Simulation summary

PBEsol gives ordered Hg₀.₄Zn₀.₆S₀.₄Se₀.₆ (R3m, #160) a wavenumber of the lowest-lying optical phonon at the Brillouin zone centre (negative if imaginary) of 21.17 cm-1.
GFN1-xTB (tight binding) predicts that ordered Ga₀.₅Al₀.₅P₀.₂₅As₀.₇₅ (P3m1, #156) (-1% uniaxial strain along [0001]) has a strain energy per atom of 0.770 meV atom⁻¹ and a σ_uniaxial (tensile > 0) of -1.128 GPa.
r2SCAN gives MgCdZn2S4 (I-4) a modulus of rigidity (G) of 26 GPa and a Young's modulus of 68 GPa.
r²SCAN+rVV10 and r²SCAN gives rubidium germanium tribromide (Pna2₁, #33) an elastic constant C44 of 5.9 GPa, an elastic constant C55 of 7.1 GPa and an elastic constant C66 of 9.5 GPa.
r²SCAN shifted to the HSE06 gap + SOC gives ZnTlSb (Pnma, #62) a long-wavelength limit of the optical refractive index n_∞ of 6.23, a high-frequency relative permittivity of 38.8, a refractive index at a wavelength of 589 nm of 5.78, a long-wavelength Δn of 1.111, a birefringence at 589 nm of 0.988 and a threshold energy for direct absorption of 1 per micrometer of 0.51 eV.
r²SCAN+rVV10 gives CsCdAuSe2 (Cmme) a 4p orbital population per Se atom (occupied states) of 5.0 and a normalized first moment of the occupied Se 4p projected density of states about the VBM of -2.16 eV.
r²SCAN+rVV10 predicts that TaOBr₂ (C2/m, #12) has a 5d orbital population per Ta atom (occupied states) of 3.0, a normalized first moment of the occupied Ta 5d projected density of states about the VBM of -3.40 eV, a 2p orbital population per O atom (occupied states) of 4.8, a normalized first moment of the occupied O 2p projected density of states about the VBM of -4.19 eV, a 4p orbital population per Br atom (occupied states) of 5.2 and a normalized first moment of the occupied Br 4p projected density of states about the VBM of -3.34 eV.
PBEsol predicts that MgNb₂Ir₃ (P4/mmm, #123) has a wavenumber of the lowest-lying optical phonon at the Brillouin zone centre (negative if imaginary) of 76.01 cm-1.
r²SCAN+rVV10 gives Cs5AsS4Cl2 (Amm2) an enthalpy of formation of -1.44 eV/atom.
r2SCAN gives Ca₈CuSn₂ (C2/m, #12) a modulus of rigidity (G) of 16.7 GPa, a Young's modulus of 41.7 GPa, a lateral contraction ratio ν of 0.25, a mass density of 2.96 g/cm^3, a bulk modulus of elasticity of 25.8 GPa and an A_U of 1.7.
PBEsol gives tellurium on the chlorine site in rock-salt silver monochloride (3.7% Te) a lattice constant a of 5.464 Å, a ⟨d⟩ from the doped site to its 6 NNs of 2.763 Å and a volume change per atom of 0.912 %.
LDA predicts that cubic Laves phase NbCr₂ has a mean atomic volume of 13.2 Å^3/atom. In experiments on NbCr2 (Fd-3m), the volume is 14.13 Å³/atom (diffraction).
r2SCAN gives Al₂GeS₄ (C2/m, #12) a VB1–VB2 splitting of 1.63 eV.
r2SCAN gives BaZnIn₂Ge (Imm2, #44) a CIELAB lightness of 81, a CIE 1976 a* coordinate of -3, a CIELAB b* of 0.00 and a CIE 1976 a,b chroma of 3.
r²SCAN+rVV10 predicts that CuSnOS (P4/nmm, #129) has an imaginary part of the interband dielectric function at 0.5 eV of 5.7, an imaginary part of the interband dielectric function at 0.75 eV of 6.7, an imaginary part of the interband dielectric function at 1 eV of 5.1, an imaginary part of the interband dielectric function at 1.25 eV of 2.9, an imaginary part of the interband dielectric function at 1.5 eV of 3.4 and an imaginary part of the interband dielectric function at 2 eV of 1.4.
r²SCAN+rVV10 gives Cs₂MnHfSe₄ (Fddd, #70) an enthalpy of formation of -1.41 eV/atom.